{"compound": "In2ThSnTe4", "space_group": "P2/m", "method": "r2SCAN+rVV10", "NN Th–Te separation [angstrom]": 3.11, "NN Sn–Te separation [angstrom]": 3.19, "NN In–Te separation [angstrom]": 3.33}
{"compound": "cubic K2ZrOsO6", "space_group": "Fm-3m", "method": "r2SCAN", "ΔHf [eV atom⁻¹]": -2.23}
{"compound": "monoclinic C14H10Au2CuN6", "space_group": "P21/c", "method": "HSE06", "largest sphere-integrated Cu moment magnitude [μ_B]": 0.75}
{"compound": "monoclinic La3Pd2Sn4(010) surface", "space_group": "C2/m", "system": "thickness t = 9.4 Å", "method": "vdW-DF-cx", "remark": "doubtful: it includes the strain energy of another functional's geometry", "surface formation energy [J/m^2]": 1.22}
{"compound": "tetragonal Gd2Hg(110) surface", "space_group": "I4/mmm", "method": "r2SCAN", "remark": "on (110), with the saddle 0.19 eV below the gas", "r2SCAN NH3(g) dissociative chemisorption barrier [eV]": 0.00}
{"compound": "orthorhombic W2Mo", "space_group": "Fmmm", "method": "r2SCAN", "average Bader charge of W [e]": -0.06, "average Bader charge of Mo [e]": 0.11}
{"compound": "monoclinic Ta2PdS6", "space_group": "C2/m", "method": "r2SCAN+rVV10", "EFG tensor eigenvalue Vzz for Ta [×10²¹ V/m²]": -15.9, "electric field gradient asymmetry η at the tantalum nucleus": 0.56, "magnitude of the Ta quadrupole coupling constant [MHz]": 1221, "highest-frequency Ta NQR line [MHz]": 253}
{"compound": "tetragonal ordered In0.5Ga0.5Te", "space_group": "I4/mcm", "system": "-1% [100] uniaxial strain", "method": "PBEsol", "lowest Γ-point phonon frequency excluding acoustic modes (imaginary reported as negative) [cm-1]": -43.18}
{"compound": "orthorhombic Ca2RhPdSn4", "space_group": "Amm2", "method": "r2SCAN", "DOS(EF) [per eV per atom]": 0.38}
{"compound": "ordered inverse spinel Mg2SnO4", "space_group": "P4122", "system": "119Sn nuclear gamma resonance (NGR) spectrum", "method": "r2SCAN", "δ(Sn) relative to CaSnO3 or SnO2 [mm/s]": 0.19, "Mössbauer quadrupole splitting of tin [mm/s]": 0.42, "EFG tensor eigenvalue Vzz for Sn [×10²¹ V/m²]": -4.43, "electric field gradient asymmetry η at the tin nucleus": 0.96}
{"compound": "orthorhombic Y6Rh5Ga", "space_group": "Immm", "method": "r2SCAN", "reflectance at 450 nm [%]": 37, "reflectance at 550 nm [%]": 38, "reflectance at 633 nm [%]": 55, "reflectance at 650 nm [%]": 57}
{"compound": "triclinic FeSn2V3(PO4)6", "space_group": "P1", "method": "HSE06", "computed minimum direct energy gap [eV]": 2.13, "computed band gap in the presence of spin-orbit coupling [eV]": 2.11}
{"compound": "monoclinic HgCd2S3", "space_group": "Cc", "method": "r2SCAN + spin-orbit coupling", "r2SCAN-calculated gap including spin-orbit effects [eV]": 0.93}
{"compound": "pyrope (Mg3Al2Si3O12)", "system": "Al antisite on the Si site", "method": "r2SCAN with HSE06 band edges", "remark": "further charges may be stable", "photoluminescence linewidth at 300 K for recombination of a conduction-band electron with the defect in charge state 0 [eV]": 0.88}
{"compound": "orthorhombic LaW2B6", "space_group": "Immm", "method": "r2SCAN", "ΔHf [eV atom⁻¹]": -0.47}
{"compound": "rhombohedral Hf2BiP", "space_group": "R3m", "method": "r2SCAN", "ħω_p (intraband, unscreened) [eV]": 1.60, "minimum unscreened plasma energy over polarizations [eV]": 1.28, "lowest plasmon energy [eV]": 18.63, "percentage of solar radiation absorbed by an opaque slab [%]": 46, "visible transmittance T_vis at a film thickness of 10 nm [%]": 20, "spectral width of the indefinite-permittivity range [eV]": 0.00}
{"compound": "tetragonal La2NiIrB2N2", "space_group": "P-4m2", "method": "r2SCAN", "EFG tensor eigenvalue Vzz for N [×10²¹ V/m²]": -0.43, "magnitude of the N quadrupole coupling constant [MHz]": 0.215, "highest-frequency N NQR line [MHz]": 0.179}
{"compound": "tetragonal Rb2UO4(001) surface", "space_group": "I4/mmm", "system": "top layer Rb, then O, from the bulk band edges", "method": "HSE06", "surface ionization potential [eV]": 4.54}
{"compound": "tetragonal YB4", "space_group": "P4/mbm", "system": "Bi incorporated on the Y sublattice, substitution level 1/8", "method": "HSEsol", "density of states within about 0.4 eV of the Fermi energy [states/eV per atom]": 0.088}
{"compound": "rhombohedral Nb3Fe8Cu", "space_group": "R3m", "method": "r2SCAN", "rigidity modulus [GPa]": 88.9, "tensile modulus [GPa]": 224, "Poisson's ratio (μ)": 0.26, "volumetric mass density [g cm⁻³]": 8.29, "incompressibility K [GPa]": 156, "universal anisotropy index A^U": 0.32}
{"compound": "rhombohedral ThMnFe3P12", "space_group": "R-3", "method": "r2SCAN", "atomic volume [Å3/atom]": 14.1}
{"compound": "C40 TaSi2", "method": "r2SCAN", "atomic volume [Å3/atom]": 14.4, "lab value": "volume 14.47 Å³/atom (diffraction)"}
{"compound": "Sc3MgNi2", "space_group": "P4/mmm", "method": "r2SCAN", "rigidity modulus [GPa]": 39.9, "tensile modulus [GPa]": 102, "Poisson's ratio (μ)": 0.28, "volumetric mass density [g cm⁻³]": 4.17, "incompressibility K [GPa]": 73.6, "universal anisotropy index A^U": 0.52}
{"compound": "LaY5Se6", "space_group": "C2/m", "method": "r2SCAN", "C46 [GPa]": 33.9}